ZnMgS2 [P-4m2, No. 115], F_S; r²SCAN with HSE06 band edges; N_unpaired (q = +1): 0.00; N_unpaired (q = 0): 1; N_unpaired (q = -1): 0.00
Zn2TeSe [P-4m2, No. 115], n-type carriers; PBEsol on HSE06 bands + SOC; m*_DOS (all valleys, 300 K): 0.14 m0; effective density of states N_eff at room temperature: 0.13 ×10¹⁹ per cm³; modeled Seebeck coefficient at a carrier concentration of 1 × 10¹⁸ cm⁻³ and 300 K: -220 μV/K; calculated maximum power factor S²σ at room temperature: 7.0 μW/(cm K²); ε_inf: 6.90; static dielectric constant: 9.7
SnMn2Tl3F9 [P-3m1, No. 164]; r²SCAN+U; electron occupation of the 6s subshell per thallium atom: 1.9; thallium 6s band centre (filled states only, valence band top at zero): -4.25 eV; electron occupation of the 6p subshell per thallium atom: 0.5; thallium 6p band centre (filled states only, valence band top at zero): -4.83 eV; electron occupation of the 3d subshell per manganese atom: 5.1; manganese 3d band centre (filled states only, valence band top at zero): -2.24 eV
SnCaBa [P4/nmm, No. 129]; HSE12; calculated bandgap energy: 0.8 eV
amorphous Si–H (58 at.% Si and 42 at.% H, 1.818 g/cc); r²SCAN+rVV10 (remark: a learned potential made the glass); Young modulus: 50.577 GPa; mean coordination number ⟨r⟩: 3.990; avg. bond length: 2.344 Å; formation energy per atom: 0.172 eV per atom; hydrostatic stress (compression positive): 1.041 GPa
Mg2Rh3As [R-3m]; r2SCAN meta-GGA; plasma frequency ω_p: 3.74 eV; rms Fermi velocity ⟨v_F²⟩^(1/2): 3.92 ×10⁵ m/s; ρ·λ: 15.1 ×10⁻¹⁶ Ω m²; minimum plasma frequency: 2.86 eV; largest principal plasma frequency: 5.06 eV; ρλ product along the best axis: 8.93 ×10⁻¹⁶ Ω m²
RbIBr2 (rubidium dibromoiodide) [R-3m, No. 166]; r2SCAN meta-GGA; m_e*: 0.90 m0
Co2Sc3 [C2/m, No. 12]; r2SCAN meta-GGA; compression modulus: 73 GPa
GaCoNaF6 [P-31c, No. 163]; HSE06 hybrid DFT; calculated bandgap energy: 5.1 eV
ScMn6Sn6 [P6/mmm]; r2SCAN meta-GGA (remark: the magnetic order is undecided); site magnetic moment (max.): 3.57 Bohr magnetons; μ_0M_s: 0.00 T; Fermi-level spin polarization magnitude: 0.00 %; FM stabilisation energy against the most favourable competing order: -4 meV per magnetic atom; vs observed: ordered moment = 2.19 μB (for Mn, 2 K, neutron diffraction)
SrBaICl3 [R3m, No. 160]; DFT (PBEsol) (remark: without LO-TO splitting); highest-frequency Γ mode without LO–TO splitting: 190 cm^-1
BeHg4Se5 [I-4, No. 82], vanadium at the Hg position; r²SCAN+rVV10 with HSE06 band edges (remark: further charges may be stable); N_unpaired (q = +1): 2
Ca2BN2H [Pnma, No. 62]; r2SCAN meta-GGA; calculated bandgap energy: 3.4 eV
V2Si [Pnma, No. 62]; r2SCAN meta-GGA; ρλ along the worst axis: 63.6 ×10⁻¹⁶ Ω m²
Ni4YbAs2 [P4_2/mnm, No. 136], (001) surface, t_film = 9.2 Å; HSE06 hybrid DFT; vacuum work function: 4.2 eV
AlAuS2 [P2/c, No. 13]; HSE06 hybrid DFT; calculated largest energy gap near the Fermi level: 1.319 eV; calculated energy separation between the highest filled and lowest empty states: 1.319 eV